DFT results

formula, space group, method, volume [Å³ per atom], lab value
Zr2Te3Cl4, Cm, r2SCAN+rVV10, 28.2, -
TaSiC2, R3m, PET-OMAD-S (machine-learned potential), 12.2, -
orthorhombic TiRh, Cmcm, r2SCAN, 15.1, TiRh (P4/mmm): volume 14.60 Å³/atom (diffraction)
rhombohedral Cs2NaI, R-3m, HSE06, 71.1, -
rhombohedral potassium metaniobate, R3m, PET-OMAD-S (machine-learned potential), 12.9, KNbO3 (P4mm): volume 12.98 Å³/atom (diffraction)
cubic TaWVRu, F-43m, PBEsol, 14.8, -
tetragonal LaRuRhAs2, I-4m2, r2SCAN, 19.3, -
CdMnOF2, Cc, r2SCAN+U, 13.7, -